crystal	space group	case	experiment	functional	bulk modulus K [GPa]
Mo3V	Fm-3m	-	-	r2SCAN meta-GGA	258
Al2Ga3P4As	R3m	-	-	SevenNet-l3i5 (machine-learned potential)	75
zinc-blende cadmium sulfide	-	-	CdS (hexagonal, P63mc): bulk modulus = 59 GPa (polycrystal, 293 K)	DFT (PBEsol)	62
CsAgCd2F6	Pmc21	-	-	r2SCAN+rVV10	70
zinc-blende CdSe	F-43m	-	CdSe (P63mc): bulk modulus = 53 GPa	DFT (PBEsol)	53
beta-Y2Si2O7	C2/m	-	Y2Si2O7 (γ, P21/c): bulk modulus = 112 GPa (ceramic)	r2SCAN meta-GGA	148
potassium magnesium carbonate	R-3m	-	bulk modulus = 57 GPa (single crystal, synchrotron single-crystal XRD in a diamond-anvil cell)	r2SCAN meta-GGA	64
NiZnF4	P21/c	-	-	r2SCAN meta-GGA	137
Al2InNAs2	I-4m2	-	-	DFT (PBEsol)	85
NbTaW2	P4/mmm	-	-	PET-OMat-S (machine-learned potential)	231
Al3K2Rb2F13	P2/m	-	-	r2SCAN+rVV10	56
InGaN2	R3m	-	-	PET-OMAD-S (machine-learned potential)	148
rock-salt SrS	Fm-3m	at 6 GPa	SrS (Fm-3m) at ambient pressure: bulk modulus = 58 GPa	DFT (PBEsol)	78
CoHfC2	P4/nmm	-	-	r2SCAN meta-GGA	271
ZrNiSb	Pnma	-	-	r2SCAN meta-GGA	145
ScCuGe	R3m	-	-	r2SCAN meta-GGA	109
AlScN2	R-3m	-2.4% biaxial strain in the (0001) plane	-	DFT (PBEsol)	273
rock-salt thallium chloride	-	-	TlCl (Pm-3m): bulk modulus = 23.6 GPa	DFT (PBE)	18
Ga4PAs3	P-43m	-	-	DFT (PBEsol)	73
InPd2Na	I4/mmm	-	-	r2SCAN meta-GGA	96
dolomite CaMgC2O6	R-3	at 4 GPa	CaMgC2O6 (R-3) at ambient pressure: bulk modulus = 94.8 GPa (Voigt-Reuss-Hill average of ultrasonic constants)	DFT (PBEsol)	115
AuPtK3C4	P63mc	-	-	r2SCAN meta-GGA	36
rock-salt ScS	Fm-3m	at 7.5 GPa	-	DFT (PBEsol)	142
cubic magnesium silicide	-	-	bulk modulus = 55 GPa	DFT (PBEsol)	56